DFT (r2SCAN) run on Ca-Ir-Ga-Sn compound CaIrGaSn (Cmc21, no. 36) finished: rigidity modulus = 40.1 GPa, Young modulus = 103 GPa, ν = 0.28, volumetric mass density = 8.46 g/cm3, B = 74.0 GPa, Ranganathan–Ostoja-Starzewski anisotropy index = 1.0
DFT (r2SCAN) run on Ca-La-Pd compound CaLaPd6 (P-6m2, no. 187) finished: ε″ (interband, 3 eV) = 14, ε″ (interband, 5 eV) = 7.9
DFT (PBEsol) run on Ta-Ru-Zn compound Ta8Ru3Zn (P4/mmm, no. 123), at a pressure of 8 GPa finished: average volume per atom = 16 Å^3/atom
vdW-DF3-opt1 run on InGa3Te2S2 (P3m1, no. 156), at a pressure of 1.5 GPa finished: lowest optical phonon frequency at Γ (imaginary shown as negative) = 25.66 cm-1
r2SCAN+U run on francium barium cobalt fluoride (FrBa2Co2F9) (R3m, no. 160) finished: Ba 5p electron count per atom (filled states) = 6.0, centre of gravity of the occupied Ba 5p states with respect to the top of the valence band = -10.96 eV, Co 3d electron count per atom (filled states) = 7.1, centre of gravity of the occupied Co 3d states with respect to the top of the valence band = -2.12 eV, F 2p electron count per atom (filled states) = 5.8, centre of gravity of the occupied F 2p states with respect to the top of the valence band = -3.34 eV
DFT (r2SCAN) run on PtNi3S6 (R-3), R-3 order with 50% unlike pairs finished: average volume per atom = 15 Å^3/atom
r2SCAN+rVV10 run on UHBrCl (R3m, no. 160) finished: net spin moment = 0.0 Bohr magnetons per atom
HSEsol run on barium tungsten nitride (Ba3WN4) (Pbca, no. 61) finished: theoretical Eg^dir = 2.87 eV, volumetric mass density = 6.45 g/cm3, E_hull (compound itself excluded from the hull) = -185 meV per atom
DFT (r2SCAN) run on lanthanum manganese iridium phosphide (La2MnIr4P3) (P-4m2, no. 115) finished: logarithmic derivative of the magnetic moment with respect to volume = 0.90, B = 179 GPa
DD-r2SCANH run on indium monosulfide (InS) (P63/mmc, no. 194), at a pressure of 2 GPa finished: theoretical minimum direct energy gap = 2.103 eV [measured: InS (orthorhombic, Pnnm) at ambient pressure: smallest direct gap 2.58 eV (single crystal, 10 K, optical absorption)]
DFT (r2SCAN) run on Ti4Ni3Ga (R-3m) finished: formation energy per atom = -0.4 eV per atom
r2SCAN+rVV10 run on Tl2Bi2US6 (C2/m) finished: formation energy per atom = -0.8 eV per atom